CdPb4S4Se (Cm, No. 8) was studied in WC (remark: doubtful: it includes the strain energy of another functional's geometry), where its formation energy from the elements equals -0.54 eV per atom. Re3Hf2N2 (I4/mmm, No. 139) was studied in r2SCAN, where its formation energy from the elements equals -1.05 eV per atom. BaPd8P (Fm-3m) was studied in r2SCAN, where its formation energy from the elements equals -0.28 eV per atom. Mn3CoRh2As3 (Amm2) was studied in r2SCAN, where its formation energy from the elements equals -0.44 eV per atom. Within r2SCAN, Li2RuO3 (C2/c) is found to have a formation energy from the elements of -1.71 eV per atom. LiReMn2H6 (R-3) was studied in r²SCAN+rVV10, where its formation energy from the elements equals -0.13 eV per atom. Within r2SCAN, SrCrHO2 (Pmma) is found to have a formation energy from the elements of -2.12 eV per atom. Within r²SCAN+rVV10, HgTl2I4 (Pbam, No. 55) is found to have a formation energy from the elements of -0.53 eV per atom. NbNi4As2 (P42/mnm) was studied in r2SCAN, where its formation energy from the elements equals -0.34 eV per atom. RhNb3Se6 (P6322) was studied in r2SCAN, where its formation energy from the elements equals -0.92 eV per atom. Rb2TlAuS2 (C2/c) was studied in PBEsol, where its formation energy from the elements equals -0.69 eV per atom. AgAcO2 (R-3m, No. 166) was studied in r2SCAN, where its formation energy from the elements equals -2.33 eV per atom. Within PBE, InNiTb (P-62m, No. 189) is found to have a formation energy from the elements of -0.51 eV per atom. CuCaBO3 (P2_1/m, No. 11) was studied in r²SCAN+rVV10, where its formation energy from the elements equals -2.45 eV per atom. Within r2SCAN, CuKH2 (I4/mcm, No. 140) is found to have a formation energy from the elements of -0.07 eV per atom. Within PBE, CsH3IF3 (R3, No. 146) is found to have a formation energy from the elements of -1.58 eV per atom. Within r2SCAN, TlGeCl3 (P6_3mc, No. 186) (no spin) is found to have a formation energy from the elements of -1.00 eV per atom. TbTh2Al6 (P6/mmm) was studied in r2SCAN, where its formation energy from the elements equals -0.50 eV per atom. Within r2SCAN, YSc3Si6N8O6 (Cm) (remark: doubtful: it includes the strain energy of another functional's geometry) is found to have a formation energy from the elements of -2.25 eV per atom. AuZnLiCl4 (P2, No. 3) was studied in r²SCAN+rVV10, where its formation energy from the elements equals -1.21 eV per atom. NIBr (C2/m) was studied in r²SCAN+rVV10, where its formation energy from the elements equals -0.03 eV per atom. POCl5 (Cm, No. 8) was studied in r²SCAN+D4, where its formation energy from the elements equals -0.93 eV per atom. Within r2SCAN, CuY (Pm-3m, No. 221) is found to have a formation energy from the elements of -0.22 eV per atom. Measurements on it find a formation enthalpy of -39 kJ/mol. Mg8Si3Ge (Pm-3m, No. 221) was studied in PET-OMAD-S (machine-learned potential), where its formation energy from the elements equals -0.19 eV per atom.